DFT results

* orthorhombic ZnSb (space group Pbca): LDA atomic volume 23.0 Å^3/atom; vs expt.: volume = 24.41 Å³/atom (diffraction)
* Hf3AuGa3 (space group C2/m, no. 12): r²SCAN Bader partial charge averaged over Hf sites 1.45 e, Bader partial charge averaged over Au sites -1.52 e, Bader partial charge averaged over Ga sites -0.94 e
* Li2PdPb2 (space group Fddd, no. 70): r²SCAN interband part of Im ε(ω) at a photon energy of 3 eV 9.7, interband part of Im ε(ω) at a photon energy of 5 eV 5.5
* alpha-platinum dioxide (space group P-3m1, no. 164), free carriers (electrons): HSE06 + spin-orbit coupling (S²σ/τ)_max at room temperature 26 ×10¹⁰ W/(m K² s), (S²σ/τ)_max at T = 600 K 71 ×10¹⁰ W/(m K² s), (S²σ/τ)_max at T = 900 K 110 ×10¹⁰ W/(m K² s)
* MgCd4Te5 (space group I-4m2, no. 119), Al atom occupying a Mg lattice site (AlMg), in the growth limit that most favours this defect: r²SCAN+rVV10 with HSE06 band edges midgap formation energy -0.08 eV
* InPSe2S2 (space group P1, no. 1): r²SCAN+rVV10 shifted to the HSE06 gap RI at 589 nm (40° from the c axis) 2.58, refractive index for 589 nm light polarised at an angle of 38° to the a-axis 2.67, 589 nm refractive index along an indicatrix axis inclined at 53° to b 2.72
* CaRuF5 (space group C2/c): r²SCAN shifted to the HSE06 gap zero-frequency electronic refractive index 1.57, electronic dielectric constant 2.46, 589 nm refractive index 1.59, birefringence in the long-wavelength limit 0.039, optical anisotropy Δn (589 nm) 0.060, threshold energy for direct absorption of 1 per micrometer 2.69 eV
* C17H13ClN4O (space group P-1): r²SCAN+rVV10 number of 2p electrons per carbon atom in filled states 2.7, normalized first moment of the occupied C 2p projected density of states about the VBM -5.41 eV, number of 1s electrons per hydrogen atom in filled states 0.6, normalized first moment of the occupied H 1s projected density of states about the VBM -6.62 eV, number of 2p electrons per oxygen atom in filled states 5.0, normalized first moment of the occupied O 2p projected density of states about the VBM -4.49 eV